zinc-blende BeSe (F-43m), at 4 GPa
functional: LDA
mean linear thermal expansion coefficient at 300 K: 5.159 10⁻⁶/K
mean Grüneisen parameter at 300 K: 0.768
heat capacity at constant pressure at 300 K: 38.16 J/(mol K)
entropy at 298.15 K: 41.24 J/(mol K)

zinc-blende ZnS (F-43m)
functional: PET-OMAD-S (machine-learned potential)
mean linear thermal expansion coefficient at 300 K: 6.243 10⁻⁶/K
mean Grüneisen parameter at 300 K: 0.731
heat capacity at constant pressure at 300 K: 45.22 J/(mol K)
entropy at 298.15 K: 58.96 J/(mol K)
experiment: linear thermal expansion coefficient = 6.4 10⁻⁶/K (zincblende, 293 K), Grüneisen parameter = -0.14 (zincblende, low-temperature limit, from thermal expansion), heat capacity = 46 J/(mol K) (298.15 K, evaluated table of thermochemical data), standard entropy = 58.7 J/(mol K) (298.15 K, evaluated compilation)

Na (sodium) (Im-3m, cubic)
functional: LDA
remark: doubtful
mean linear thermal expansion coefficient at 300 K: 55.09 10⁻⁶/K
mean Grüneisen parameter at 300 K: 1.230
heat capacity at constant pressure at 300 K: 26.33 J/(mol K)
entropy at 298.15 K: 48.09 J/(mol K)
experiment: linear thermal expansion coefficient = 71 10⁻⁶/K (253 to 373 K), Grüneisen parameter = 1.25 (bcc), heat capacity = 28.41 J/(mol K) (298 K), standard entropy = 51.3 J/(mol K) (298.15 K, evaluated compilation)

fcc barium (Ba)
functional: PET-OMAD-S (machine-learned potential)
mean linear thermal expansion coefficient at 300 K: 21.82 10⁻⁶/K
mean Grüneisen parameter at 300 K: 0.623
heat capacity at constant pressure at 300 K: 25.13 J/(mol K)
entropy at 298.15 K: 63.14 J/(mol K)
experiment: Ba (bcc, Im-3m): linear thermal expansion coefficient = 19 10⁻⁶/K (293 K), Grüneisen parameter = 0.9, heat capacity = 28 J/(mol K) (298 K), standard entropy = 62.8 J/(mol K) (298 K)